Simulation summary

Calculations on CaZn<sub>2</sub>P<sub>2</sub> (P-3m1) (at 600 K) with r2SCAN yield a phonon frequency below which 50% of the heat is carried for a grain size of 100 nm of 74 cm-1 and a phonon frequency below which 90% of the heat is carried for a grain size of 100 nm of 166 cm-1.
With r2SCAN, we obtain for ScRu<sub>2</sub>GaC (Cmcm) a n(Sc 3d) per atom summed over filled states of 1.7, an occupied Sc 3d band center relative to the Fermi level of -2.72 eV, a n(Ru 4d) per atom summed over filled states of 7.2, an occupied Ru 4d band center relative to the Fermi level of -2.74 eV, a n(Ga 4s) per atom summed over filled states of 1.1 and an occupied Ga 4s band center relative to the Fermi level of -7.01 eV.
Calculations on a F-for-S substitution (F<sub>S</sub>) in Ag<sub>2</sub>SnGeS<sub>4</sub> (Pmn2<sub>1</sub>) (site 4b at 0.2 0.19 0.59, in the growth that favours it most) with r²SCAN with HSE06 band edges (remark: further charges may be stable) yield an energy of defect formation with the Fermi level at the gap centre of 0.93 eV.
Calculations on Er<sub>2</sub>SiAt<sub>2</sub> (P-3m1) with r²SCAN+rVV10 (remark: 4f levels left out) yield an energy above hull (E<sub>hull</sub>) of 0.0 meV/atom, a ρ of 7.93 g cm⁻³ and a formation energy per atom including spin-orbit coupling of -1.073 eV/atom.
Calculations on Sr<sub>4</sub>Se<sub>3</sub> (R-3m) with r²SCAN+rVV10 yield a volume-specific absorption cross-section σ<sub>abs</sub>/V of a small sphere in H₂O (400–700 nm) of 5.4 μm²/μm³ and a volume-specific absorption cross-section σ<sub>abs</sub>/V of a small sphere in H₂O (700–1350 nm) of 11 μm²/μm³.
With r²SCAN+rVV10, we obtain for SiO<sub>2</sub>-La<sub>2</sub>O<sub>3</sub> glass (molar ratio 87.6:12.4) (remark: a learned potential made the glass) an isochoric specific heat capacity from harmonic phonons at 100 K of 0.222 J/g·K, an isochoric specific heat capacity from harmonic phonons at 150 K of 0.331 J/g·K, an isochoric specific heat capacity from harmonic phonons at 200 K of 0.419 J/g·K, an isochoric specific heat capacity from harmonic phonons at 250 K of 0.492 J/g·K, an isochoric specific heat capacity from harmonic phonons at 300 K of 0.552 J/g·K and an isochoric specific heat capacity from harmonic phonons at 400 K of 0.642 J/g·K.
Calculations on Cs<sub>2</sub>ScBiTe<sub>4</sub> (P2/m) with PBEsol yield a θ<sub>D</sub> from the mean sound velocity of 168.6 K.
With r2SCAN, we obtain for AgGa<sub>3</sub>As<sub>2</sub>Se<sub>2</sub> (P-4m2) a volume per atom of 24 Å³ per atom.
Calculations on Ba2TcH7 (Cm) (+6.75% shear strain between [001] and [010]) with vdW-DF3-opt2 yield a strain energy of 1.611 meV/atom and a stress in shear of 0.539 GPa.
Calculations on a Zr-on-Si antisite defect (Zr<sub>Si</sub>) in Ca<sub>3</sub>ZrSi<sub>2</sub>O<sub>9</sub> (P2<sub>1</sub>/c) (site 4e at 0.17 0.62 0.68) with r²SCAN with HSE06 band edges yield a number of unpaired spins in charge state +3 of 1, a number of unpaired spins in charge state +2 of 0.00, a number of unpaired spins in charge state +1 of 1, a number of unpaired spins in charge state 0 of 0.00, a number of unpaired spins in charge state -1 of 1 and a number of unpaired spins in charge state -3 of 1.
Calculations on LaSb3S6 (P21/m) with r²SCAN+rVV10 yield a volume per atom of 26 Å³ per atom.
With r2SCAN, we obtain for Y<sub>4</sub>AlGaSn<sub>4</sub> (Pmmn) (2 + 2 superlattice) a formation energy from the elements of -0.7 eV/atom.
Calculations on Ca<sub>2</sub>Nb<sub>2</sub>O<sub>7</sub>(110) deposited on GeSe(001) with r²SCAN+rVV10 yield a separation work of 0.69 J m-2 and a smallest cross-interface atomic separation of 1.80 angstrom.
Calculations on BaSiP2O8 (C2/m) with PBEsol yield a lowest ω<sub>opt</sub>(Γ) (< 0 if imaginary) of 84.69 cm-1, a mean electronic dielectric constant ε<sub>∞</sub> of 2.906 and a directionally averaged long-wavelength refractive index of 1.705.
Calculations on KCoVCl6 (C2) with r²SCAN+U+rVV10 yield a minimum vanadium–chlorine bond distance d<sub>min</sub> of 2.37 angstrom, a minimum cobalt–chlorine bond distance d<sub>min</sub> of 2.43 angstrom and a minimum potassium–chlorine bond distance d<sub>min</sub> of 3.07 angstrom.
Calculations on ordered Sn<sub>0.25</sub>Si<sub>0.75</sub> (P1) with SCAN0 yield a photon energy at which the absorption coefficient reaches 10 μm⁻¹ of 2.541 eV, an optical reflectivity at a wavelength of 589 nm of 43.77 %, an optical constant n at 589 nm of 4.910, a 589 nm extinction coefficient of 0.008, an optical constant n at 193 nm of 1.222 and a 193 nm extinction coefficient of 3.205.
Calculations on boron monoselenide (R3m) with r²SCAN+rVV10 yield an upper limit of the energy barrier to polarisation reversal of 404 meV/atom, a polar double-well depth (upper bound) of -18.2 meV/atom and a nonpolar reference energy per atom above the polar state of -18.2 meV/atom.
With r²SCAN+rVV10, we obtain for Ca5Al2Sb6 (Pbam) a VB1–VB2 splitting of 0.00 eV.
Calculations on RbNaB<sub>2</sub>Cl<sub>8</sub> (R-3m) with r²SCAN+rVV10 yield an electron density-of-states effective mass of 1.3 m_e, an effective density of states for electrons at T = 300 K of 3.5e+19 per cm³, a CB1–CB2 separation of 0.17 eV, an effective hole mass of 4.6 m_e, a valence band DOS mass of 12 m_e and an effective density of states in the valence band at 300 K of 1e+21 per cm³.
Calculations on YAgSn2S4 (P2/m) (+2% uniaxial strain along [001], other dimensions held) with PBEsol (remark: without LO-TO splitting) yield a top zone-centre optical mode of 274 cm-1.
With r²SCAN+rVV10, we obtain for Co<sub>2</sub>Se<sub>2</sub>ICl (Pmm2) a volume per atom of 21 Å³ per atom.
Calculations on LiPbPuO<sub>5</sub> (C2/c) with r2SCAN yield an electron effective mass m<sub>e</sub>* at 10° from the (001) normal of 2.3 m_e and an electron mass 10° off the a-axis of 3.1 m_e.
With HSE06, we obtain for NbMo<sub>3</sub>Al<sub>4</sub> (Pm) a calculated band gap E<sub>g</sub> of 0.0 eV.
Calculations on a neutral vacant Al site (Va<sub>Al</sub>) (next to 6 Ag and 6 Al) in Ag<sub>3</sub>Cu<sub>2</sub>Al<sub>3</sub> (P3m1) (32-atom cell, from the pure elements) with WC (remark: doubtful: it includes the strain energy of another functional's geometry) yield a formation enthalpy of 0.9 eV.
With PET-OMat-S (machine-learned potential), we obtain for PdPt<sub>5</sub>Ge<sub>3</sub> (Amm2) a Voigt–Reuss–Hill shear modulus of 25.38 GPa, an E<sub>Hill</sub> of 72.57 GPa, a max. Γ phonon freq. (computed cell) of 239.8 cm-1, a Poisson's ratio (Hill) of 0.429, a v<sub>L</sub> (polycrystal) of 3.683 km/s and a v<sub>t</sub> (polycrystal) of 1.296 km/s.
With PBEsol, we obtain for Ca<sub>3</sub>TiAl<sub>2</sub>O<sub>9</sub> (P-3m1) an average DOS within approximately ±0.4 eV of the Fermi level of 0.468 states/eV per atom.
Calculations on stibnite antimony trisulfide (Pnma) (at 300 K) with r²SCAN+rVV10 yield a phononic part of the thermal conductivity for heat flow along the crystallographic a axis of 0.57 W m⁻¹ K⁻¹, a lattice contribution to the b-axis thermal conductivity of 2.6 W m⁻¹ K⁻¹ and a κ<sub>L</sub>,c of 0.87 W m⁻¹ K⁻¹. As measured, Sb2S3 (Pnma) has a thermal conductivity of 1.3 W/(m K) (300 K).
Calculations on a Co-for-Cu substitution (Co<sub>Cu</sub>) in Cu<sub>3</sub>TaS<sub>3</sub>Te (R3m) (1 in 12) with PBEsol+DMFT yield a max. long-lived d moment (PM state) of 1.874 Bohr magnetons and a largest instantaneous d-shell magnetic moment of 2.009 Bohr magnetons.
Calculations on a Se-for-Hf substitution (Se<sub>Hf</sub>) in Hf<sub>33.33</sub>O<sub>66.67</sub> glass (mean over sites) with HSE06 (remark: this method missed its lab check; a learned potential made the glass; only 1 of 5 sites gave a value) yield a vertical charge transition level above the VBM, charge 0 to +1 of -0.08 eV and a vertical charge transition level below the CBM, charge 0 to +1 of 5.63 eV.
Calculations on ordered LaCl<sub>1.5</sub>I<sub>1.5</sub> (P-6) with r2SCAN yield a static dielectric constant ε<sub>0</sub> of 11.
Calculations on La<sub>2</sub>ZrRuAs<sub>2</sub>O<sub>2</sub> (P-4m2) with PBEsol yield a volume per atom of 19 Å³ per atom.
With MACE-MPA-0 (machine-learned potential), we obtain for WPd<sub>2</sub>Pt (I4/mmm) (+4.5% biaxial strain in the (001) plane) a strain energy of 51.44 meV/atom and an average in-plane stress (σ<sub>xx</sub> + σ<sub>yy</sub>)/2 (tensile > 0) of 10.24 GPa.